Crystal	Symmetry	Case	Method	Remark	Result	experiment
karrooite (MgTi<sub>2</sub>O<sub>5</sub>)	-	temperature: 300	DFT-r2SCAN	-	lattice thermal conductivity in its best direction at 300 K by the Boltzmann equation in r2SCAN 10.85 W/(m K); mean lattice thermal conductivity with one isotope of each element at 300 K by the Boltzmann equation in r2SCAN 9.98 W/(m K); share of the heat-carrying phonons' scattering that is by four-phonon collisions at 300 K by the Boltzmann equation in r2SCAN 7.2 %; free path beyond which half of the heat is carried at 300 K by the Boltzmann equation in r2SCAN 67.7 nm; lattice thermal conductivity along a at 300 K by the Boltzmann equation in r2SCAN 10.85 W/(m K); lattice thermal conductivity along b at 300 K by the Boltzmann equation in r2SCAN 9.30 W/(m K)	-
CsIn(TeO3)BrCl	P21/c	-	DFT-r2SCAN	-	lattice thermal conductivity in its best direction at 300 K by the Boltzmann equation in r2SCAN 0.41 W/(m K)	-
CaPtO3	Cmcm	temperature: 300	DFT-r2SCAN	-	lattice thermal conductivity in its best direction at 300 K by the Boltzmann equation in r2SCAN 46.50 W/(m K); mean lattice thermal conductivity with one isotope of each element at 300 K by the Boltzmann equation in r2SCAN 27.32 W/(m K); share of the heat-carrying phonons' scattering that is by four-phonon collisions at 300 K by the Boltzmann equation in r2SCAN 4.7 %; free path beyond which half of the heat is carried at 300 K by the Boltzmann equation in r2SCAN 48.5 nm; lattice thermal conductivity along a at 300 K by the Boltzmann equation in r2SCAN 46.50 W/(m K); lattice thermal conductivity along b at 300 K by the Boltzmann equation in r2SCAN 12.21 W/(m K)	-
Ag<sub>2</sub>BeSiTe<sub>4</sub>	I-4	-	r²SCAN+rVV10	-	lattice thermal conductivity in its best direction at 300 K by the Boltzmann equation in r2SCAN 1.59 W/(m K)	-
Y<sub>2</sub>S<sub>3</sub>	P-4m2	temperature: 300	DFT-r2SCAN	-	lattice thermal conductivity in its best direction at 300 K by the Boltzmann equation in r2SCAN 8.20 W/(m K); mean lattice thermal conductivity with one isotope of each element at 300 K by the Boltzmann equation in r2SCAN 7.46 W/(m K); share of the heat-carrying phonons' scattering that is by four-phonon collisions at 300 K by the Boltzmann equation in r2SCAN 4.0 %; free path beyond which half of the heat is carried at 300 K by the Boltzmann equation in r2SCAN 21.5 nm; lattice thermal conductivity along a at 300 K by the Boltzmann equation in r2SCAN 8.20 W/(m K); lattice thermal conductivity along b at 300 K by the Boltzmann equation in r2SCAN 8.20 W/(m K)	-
gamma-Y<sub>2</sub>Si<sub>2</sub>O<sub>7</sub>	-	-	DFT-r2SCAN	-	lattice thermal conductivity in its best direction at 300 K by the Boltzmann equation in r2SCAN 6.57 W/(m K); ratio of the lattice thermal conductivity to the linear expansion at 300 K in r2SCAN 3.71 MW/m	-
Ca6N2Te3	R-3c	-	r²SCAN+rVV10	-	lattice thermal conductivity in its best direction at 300 K by the Boltzmann equation in r2SCAN 3.38 W/(m K)	-
Bi2Si3O9	P63/m	-	DFT-r2SCAN	-	lattice thermal conductivity in its best direction at 300 K by the Boltzmann equation in r2SCAN 2.79 W/(m K)	-
zinc-blende ZnS	-	temperature: 300	r²SCAN+rVV10	-	lattice thermal conductivity in its best direction at 300 K by the Boltzmann equation in r2SCAN 38.32 W/(m K); mean lattice thermal conductivity with one isotope of each element at 300 K by the Boltzmann equation in r2SCAN 44.08 W/(m K); share of the heat-carrying phonons' scattering that is by four-phonon collisions at 300 K by the Boltzmann equation in r2SCAN 21.0 %; free path beyond which half of the heat is carried at 300 K by the Boltzmann equation in r2SCAN 302.4 nm; lattice thermal conductivity along a at 300 K by the Boltzmann equation in r2SCAN 38.32 W/(m K); lattice thermal conductivity along b at 300 K by the Boltzmann equation in r2SCAN 38.32 W/(m K)	thermal conductivity = 27 W/(m K) (300 K)
orthorhombic BaNb<sub>2</sub>O<sub>6</sub>	C222<sub>1</sub>	-	DFT-r2SCAN	-	lattice thermal conductivity in its best direction at 300 K by the Boltzmann equation in r2SCAN 2.25 W/(m K)	-
delafossite CuScO2	R-3m	temperature: 300	DFT-r2SCAN	-	lattice thermal conductivity in its best direction at 300 K by the Boltzmann equation in r2SCAN 29.34 W/(m K); mean lattice thermal conductivity with one isotope of each element at 300 K by the Boltzmann equation in r2SCAN 23.12 W/(m K); share of the heat-carrying phonons' scattering that is by four-phonon collisions at 300 K by the Boltzmann equation in r2SCAN 18.0 %; free path beyond which half of the heat is carried at 300 K by the Boltzmann equation in r2SCAN 82.1 nm; lattice thermal conductivity along a at 300 K by the Boltzmann equation in r2SCAN 19.34 W/(m K); lattice thermal conductivity along b at 300 K by the Boltzmann equation in r2SCAN 19.34 W/(m K)	-
spinel ZnSc<sub>2</sub>S<sub>4</sub>	-	-	DFT-r2SCAN	-	lattice thermal conductivity in its best direction at 300 K by the Boltzmann equation in r2SCAN 9.05 W/(m K)	-
MgSnN<sub>2</sub>	P-4m2	temperature: 300	r²SCAN+rVV10	-	lattice thermal conductivity in its best direction at 300 K by the Boltzmann equation in r2SCAN 95.00 W/(m K); mean lattice thermal conductivity with one isotope of each element at 300 K by the Boltzmann equation in r2SCAN 102.43 W/(m K); share of the heat-carrying phonons' scattering that is by four-phonon collisions at 300 K by the Boltzmann equation in r2SCAN 2.9 %; free path beyond which half of the heat is carried at 300 K by the Boltzmann equation in r2SCAN 182.8 nm; lattice thermal conductivity along a at 300 K by the Boltzmann equation in r2SCAN 95.00 W/(m K); lattice thermal conductivity along b at 300 K by the Boltzmann equation in r2SCAN 95.00 W/(m K)	-
Y5NbMo2O16	P2/c	temperature: 300	DFT-r2SCAN	-	lattice thermal conductivity in its best direction at 300 K by the Boltzmann equation in r2SCAN 2.91 W/(m K); mean lattice thermal conductivity with one isotope of each element at 300 K by the Boltzmann equation in r2SCAN 2.29 W/(m K); share of the heat-carrying phonons' scattering that is by four-phonon collisions at 300 K by the Boltzmann equation in r2SCAN 6.3 %; free path beyond which half of the heat is carried at 300 K by the Boltzmann equation in r2SCAN 12.0 nm; lattice thermal conductivity along a at 300 K by the Boltzmann equation in r2SCAN 2.33 W/(m K); lattice thermal conductivity along b at 300 K by the Boltzmann equation in r2SCAN 1.91 W/(m K)	-
RaPo	Fm-3m	temperature: 300	DFT-r2SCAN	-	lattice thermal conductivity in its best direction at 300 K by the Boltzmann equation in r2SCAN 5.04 W/(m K); mean lattice thermal conductivity with one isotope of each element at 300 K by the Boltzmann equation in r2SCAN 5.04 W/(m K); share of the heat-carrying phonons' scattering that is by four-phonon collisions at 300 K by the Boltzmann equation in r2SCAN 24.0 %; free path beyond which half of the heat is carried at 300 K by the Boltzmann equation in r2SCAN 33.5 nm; lattice thermal conductivity along a at 300 K by the Boltzmann equation in r2SCAN 5.04 W/(m K); lattice thermal conductivity along b at 300 K by the Boltzmann equation in r2SCAN 5.04 W/(m K)	-
Tm<sub>3</sub>O<sub>4</sub>F	R-3m	temperature: 300	DFT-r2SCAN	-	lattice thermal conductivity in its best direction at 300 K by the Boltzmann equation in r2SCAN 3.80 W/(m K); mean lattice thermal conductivity with one isotope of each element at 300 K by the Boltzmann equation in r2SCAN 3.40 W/(m K); share of the heat-carrying phonons' scattering that is by four-phonon collisions at 300 K by the Boltzmann equation in r2SCAN 15.0 %; free path beyond which half of the heat is carried at 300 K by the Boltzmann equation in r2SCAN 10.5 nm; lattice thermal conductivity along a at 300 K by the Boltzmann equation in r2SCAN 3.80 W/(m K); lattice thermal conductivity along b at 300 K by the Boltzmann equation in r2SCAN 3.80 W/(m K)	-
ZrGeO4	I41/amd	temperature: 300	DFT-r2SCAN	-	lattice thermal conductivity in its best direction at 300 K by the Boltzmann equation in r2SCAN 15.59 W/(m K); mean lattice thermal conductivity with one isotope of each element at 300 K by the Boltzmann equation in r2SCAN 14.05 W/(m K); share of the heat-carrying phonons' scattering that is by four-phonon collisions at 300 K by the Boltzmann equation in r2SCAN 4.9 %; free path beyond which half of the heat is carried at 300 K by the Boltzmann equation in r2SCAN 36.1 nm; lattice thermal conductivity along a at 300 K by the Boltzmann equation in r2SCAN 12.94 W/(m K); lattice thermal conductivity along b at 300 K by the Boltzmann equation in r2SCAN 12.94 W/(m K)	-
GeSiB<sub>5</sub>	C2	temperature: 300	r²SCAN+rVV10	-	lattice thermal conductivity in its best direction at 300 K by the Boltzmann equation in r2SCAN 76.47 W/(m K); mean lattice thermal conductivity with one isotope of each element at 300 K by the Boltzmann equation in r2SCAN 78.90 W/(m K); share of the heat-carrying phonons' scattering that is by four-phonon collisions at 300 K by the Boltzmann equation in r2SCAN 1.4 %; free path beyond which half of the heat is carried at 300 K by the Boltzmann equation in r2SCAN 642.4 nm; lattice thermal conductivity along a at 300 K by the Boltzmann equation in r2SCAN 68.19 W/(m K); lattice thermal conductivity along b at 300 K by the Boltzmann equation in r2SCAN 76.47 W/(m K)	-
Be<sub>3</sub>Sn<sub>2</sub>P<sub>4</sub>Se	I-4m2	temperature: 300, grain: 20	DFT-r2SCAN	-	lattice thermal conductivity in its best direction at 300 K by the Boltzmann equation in r2SCAN 42.16 W/(m K); mean lattice thermal conductivity with one isotope of each element at 300 K by the Boltzmann equation in r2SCAN 38.65 W/(m K); share of the heat-carrying phonons' scattering that is by four-phonon collisions at 300 K by the Boltzmann equation in r2SCAN 4.9 %; free path beyond which half of the heat is carried at 300 K by the Boltzmann equation in r2SCAN 151.8 nm; lattice thermal conductivity along a at 300 K by the Boltzmann equation in r2SCAN 42.16 W/(m K); lattice thermal conductivity along b at 300 K by the Boltzmann equation in r2SCAN 42.16 W/(m K)	-
KCuTe	P6<sub>3</sub>/mmc	-	DFT-r2SCAN	-	lattice thermal conductivity in its best direction at 300 K by the Boltzmann equation in r2SCAN 3.69 W/(m K)	-
CuMg<sub>30</sub>AlO<sub>32</sub>	P4/mmm	-	DFT-r2SCAN	-	lattice thermal conductivity in its best direction at 300 K by the Boltzmann equation in r2SCAN 20.41 W/(m K); rise in the lattice thermal conductivity in r2SCAN at 300 K with one isotope of each element 3.4 %	-
BiSiTe3	P-31m	-	r²SCAN+rVV10	-	lattice thermal conductivity in its best direction at 300 K by the Boltzmann equation in r2SCAN 2.96 W/(m K)	-
Mg<sub>2</sub>Mn(CN<sub>2</sub>)<sub>3</sub>	P-3m1	temperature: 300	DFT-r2SCAN	without scattering by spins	lattice thermal conductivity in its best direction at 300 K by the Boltzmann equation in r2SCAN 13.43 W/(m K); mean lattice thermal conductivity with one isotope of each element at 300 K by the Boltzmann equation in r2SCAN 12.38 W/(m K); lattice thermal conductivity along a at 300 K by the Boltzmann equation in r2SCAN 13.43 W/(m K); lattice thermal conductivity along b at 300 K by the Boltzmann equation in r2SCAN 13.43 W/(m K)	-
Li<sub>2</sub>TeO<sub>4</sub>	P4<sub>1</sub>22	-	DFT-r2SCAN	-	lattice thermal conductivity in its best direction at 300 K by the Boltzmann equation in r2SCAN 4.17 W/(m K)	-